DFT results

Task: estimate the MACE-MPA-0 (machine-learned potential) result for rock salt LaTe (Fm-3m, #225) (under biaxial strain of -4.5% in the (111) plane).
Answer: minimum optical phonon frequency ω_min at the Γ point (imaginary modes negative) 134.5 1/cm

Q: What does EAM (force field) give for FePt₉ intermetallic (P-6m2, #187)?
A: The minimum optical phonon frequency ω_min at the Γ point (imaginary modes negative) is 21.27 1/cm.

Q: What does PBEsol give for CeYCo6B4 (P6/mmm)?
A: The minimum optical phonon frequency ω_min at the Γ point (imaginary modes negative) is 80.44 1/cm.

Q: What does r2SCAN give for NbMoCo₆ intermetallic (P-6m2, #187)?
A: The minimum optical phonon frequency ω_min at the Γ point (imaginary modes negative) is 137.1 1/cm.

Task: estimate the PET-MAD-S 1.6 (machine-learned potential) result for C1 O1 V1 W1 (R3m, #160).
Answer: minimum optical phonon frequency ω_min at the Γ point (imaginary modes negative) 159.0 1/cm

Q: What does MACE-MPA-0 (machine-learned potential) give for ordered W₀.₇₅Mo₀.₂₅O₃ (P4, #75) (under biaxial strain of +0.75% in the (001) plane)?
A: The minimum optical phonon frequency ω_min at the Γ point (imaginary modes negative) is -128.3 1/cm.

Q: What does PBE give for Tl3I2Br (P-6m2)?
A: The minimum optical phonon frequency ω_min at the Γ point (imaginary modes negative) is 19.62 1/cm and the average electronic part of the relative permittivity is 5.084.

Q: What does PET-OMat-S (machine-learned potential) give for mercury zinc sulfide (HgZn₂S₃) (I-4m2, #119)?
A: The minimum optical phonon frequency ω_min at the Γ point (imaginary modes negative) is 36.01 1/cm.

Q: What does r2SCAN give for WRe intermetallic (Cmmm, #65) (under biaxial strain of -2% in the (100) plane) (remark: doubtful: differences from other cells or methods may come from unequal k-meshes, smearings or other settings)?
A: The minimum optical phonon frequency ω_min at the Γ point (imaginary modes negative) is 102.9 1/cm.

Task: estimate the PBE result for BaLi₅ intermetallic (P6/mmm, #191).
Answer: minimum optical phonon frequency ω_min at the Γ point (imaginary modes negative) 69.72 1/cm

Q: What does SevenNet-l3i5 (machine-learned potential) give for Co3 Ge1 Ir1 Si3 (R3, #146) (at a pressure of 6 GPa)?
A: The minimum optical phonon frequency ω_min at the Γ point (imaginary modes negative) is 106.1 1/cm.

Q: What does PBEsol give for yttrium aluminum nitride (YAlN₂) (P3m1, #156)?
A: The minimum optical phonon frequency ω_min at the Γ point (imaginary modes negative) is 169.9 1/cm, the average electronic part of the relative permittivity is 6.223, the direction-averaged n(0) is 2.495 and the optical birefringence (extraordinary minus ordinary) is -0.138.

Task: estimate the PBEsol result for WRu₂Pt intermetallic (Fm-3m, #225).
Answer: minimum optical phonon frequency ω_min at the Γ point (imaginary modes negative) 112.2 1/cm

Q: What does PBEsol give for C1 N2 Ti4 (I4/mmm, #139)?
A: The minimum optical phonon frequency ω_min at the Γ point (imaginary modes negative) is 239.2 1/cm.

Task: estimate the PBEsol result for ordered Ga₀.₅Al₀.₅Sb (P-4m2, #115) (at a pressure of 2 GPa).
Answer: minimum optical phonon frequency ω_min at the Γ point (imaginary modes negative) 50.18 1/cm, Tr(κ_L)/3 at 300 K 28.33 W/m-K, κ_ph(300 K) perpendicular to the c axis 29.04 W/m-K, c-axis lattice thermal conductivity at 300 K 26.91 W/m-K and average lattice thermal conductivity of the isotopically pure crystal at 300 K 28.96 W/m-K

Q: What does PBEsol give for tetragonal Pt₂Si?
A: The minimum optical phonon frequency ω_min at the Γ point (imaginary modes negative) is 136.6 1/cm, the e-ph resistivity at 300 K (I ∥ ab) is 4.698 micro-ohm cm, the phonon-limited resistivity along the c axis at 300 K is 3.502 micro-ohm cm, the electron-phonon coupling constant λ is 0.262 and the electron mean free path (EMFP) at 300 K is 35.88 nm.
As measured, Pt2Si (I4/mmm) has a resistivity of 35.2 μΩ cm (film, 295 K, four-point probe).